First-principles data

With r2SCAN+rVV10, we obtain for tetragonal Rb2TeBr6 a shear modulus of 5.7 GPa, an E of 15.3 GPa, a ν of 0.34, a volumetric mass density of 4.21 g/cm³, a modulus of hydrostatic compression of 16.3 GPa and a universal elastic anisotropy index of 0.94. Experiment gives Rb2TeBr6 (Fm-3m) a bulk modulus of 15.2 GPa (by x-ray diffraction under pressure, on a powder).